According to r2SCAN meta-GGA, β-barium fluorozirconate has a high-frequency dielectric constant of 2.45, a lowest optical phonon frequency at Γ of -11 cm⁻¹ and a highest zone-centre vibrational frequency including the LO shift of 594 cm⁻¹.
At the r2SCAN meta-GGA level, NaNbMoO6 [R3] shows a high-frequency dielectric constant of 5.10, a lowest optical phonon frequency at Γ of 85 cm⁻¹, a highest zone-centre vibrational frequency including the LO shift of 970 cm⁻¹ and an average frequency of the IR-active modes of 139 cm⁻¹.
At the r2SCAN meta-GGA level, trisodium orthovanadate [Pmn2₁] shows a high-frequency dielectric constant of 2.56.
According to r2SCAN meta-GGA, α-tellurium(IV) oxide [P4₁2₁2] has a high-frequency dielectric constant of 5.18. As measured, it has an electronic permittivity of 5.38 (alpha, tetragonal paratellurite, single crystal, along c, 300 K, FT-IR reflectance).
According to r2SCAN meta-GGA, K₂BeSiO₄ [I-4] has a high-frequency dielectric constant of 2.65, a minimum optical vibrational frequency of 74 cm⁻¹, a highest zone-centre vibrational frequency including the LO shift of 1039 cm⁻¹ and a reciprocal effective permittivity for polarons (1/ε∞ − 1/ε0) of 0.254.
According to r2SCAN meta-GGA, ordered K₀.₅Na₀.₅BO₂ [P1] has a high-frequency dielectric constant of 2.33, a minimum optical vibrational frequency of 69 cm⁻¹, a highest zone-centre vibrational frequency including the LO shift of 1561 cm⁻¹ and a reciprocal effective permittivity for polarons (1/ε∞ − 1/ε0) of 0.274.
According to r2SCAN meta-GGA, ordered Ca₂NI₀.₅Br₀.₅ [R-3m] has a high-frequency dielectric constant of 4.85, a lowest optical phonon frequency at Γ of 58 cm⁻¹, a highest zone-centre vibrational frequency including the LO shift of 485 cm⁻¹, an ω_min of the polar optical modes of 92 cm⁻¹ and a zero-frequency birefringence of 0.65.
At the r2SCAN meta-GGA level, BaLa₂Ti₃O₁₀ [Cmcm] shows a high-frequency dielectric constant of 4.99, a minimum optical vibrational frequency of 63 cm⁻¹ and a highest zone-centre vibrational frequency including the LO shift of 880 cm⁻¹.
According to r2SCAN meta-GGA, CoTaO4 [P2/c] has a high-frequency dielectric constant of 7.25, a lowest optical phonon frequency at Γ of 109 cm⁻¹ and a highest zone-centre vibrational frequency including the LO shift of 822 cm⁻¹.
According to r2SCAN meta-GGA, thorium nitride bromide [P4/nmm] has a high-frequency dielectric constant of 5.80.
At the r2SCAN meta-GGA level, calcium thiocyanate [Immm] shows a high-frequency dielectric constant of 3.32.
At the r2SCAN meta-GGA level, VBO₄ [I-4] shows a high-frequency dielectric constant of 3.43, a lowest optical phonon frequency at Γ of 117 cm⁻¹ and a highest zone-centre vibrational frequency including the LO shift of 1128 cm⁻¹.